tetragonal B32 C16 Fe1 La16 Pd31 (space group No. 121) / r²SCAN (remark: the magnetic order is undecided) / largest atom-resolved magnetic moment 1.97 Bohr magnetons / volume magnetization μ0M 0.02 T / Fermi-level spin polarization magnitude 2 %
rhombohedral Ac1 Cl6 Na2 Rb1 (space group No. 146) / r²SCAN+SOC / energy separation of the spin-split valence bands 11 meV / valence-band linear Rashba/Dresselhaus spin-splitting coefficient 0.07 eV Å / conduction-band spin splitting 2 meV / spin-splitting strength α in the conduction band 0.12 eV Å
monoclinic Ag2 Al3 Co3 (space group No. 5), neutral point defect Al_Ag (next to 2 Ag, 6 Al and 4 Co), 32-atom cell, from the pure elements / PET-OMat-S (machine-learned potential) / defect formation enthalpy ΔHf -0.7 eV
monoclinic Cu2 La3 Si4 (space group No. 12) / r²SCAN / colour parameter L* 76 / color coordinate a* -1 / yellowness (b*) 2 / chroma C* 2
TiAs2O7 (space group P21/c) / HSE06 / atomic volume 14 Å3/atom [measured: volume = 13.49 Å³/atom (298 K, diffraction)]
C22H20F12HgN4P2 (space group P-1) / r²SCAN+rVV10 / NN H–C separation 1.08 Å / NN N–C separation 1.35 Å / NN C–C separation 1.36 Å / NN P–F separation 1.61 Å / NN Hg–C separation 2.08 Å
tetragonal Mo1 Nb1 W6 (space group No. 123), neutral point defect Va_W (site 2 of 3), 32-atom cell, from the pure elements / GGA-PBEsol / defect formation enthalpy ΔHf 4.5 eV
Ba2WO3F4 (space group Cc) / r²SCAN / ratio of bulk modulus to shear modulus 2.17 / compressional wave velocity 4.15 km/s / transverse sound velocity 2.21 km/s / mean sound velocity vm 2.47 km/s / Debye temperature (ΘD) 294 K / minimum lattice thermal conductivity κ_min 0.76 W/mK
crystalline Ni3Ta gate electrode on a-ZrO2, with 2 interfacial O atoms per nm² / r²SCAN with HSE06 band edges (remark: a learned potential made the glass; doubtful) / hole Schottky barrier 3.717 eV
CuAl2-type FeSn2 / GGA-PBEsol / calculated E_gap 0.0 eV
tetragonal Au1 Pd2 Zr1 (space group No. 139) / PET-OMat-S (machine-learned potential) / second-order elastic constant C44 81.29 GPa / Poisson's ratio νH in the Hill approximation 0.323 / longitudinal sound speed in the polycrystalline material 4.497 km/s / polycrystalline shear wave velocity 2.299 km/s / Debye temperature derived from elastic moduli 298.1 K
hexagonal Au1 Rh2 Zn3 Zr3 (space group No. 189) / r²SCAN / resistivity–mean free path product along the worst axis 22.9 ×10⁻¹⁶ Ω m²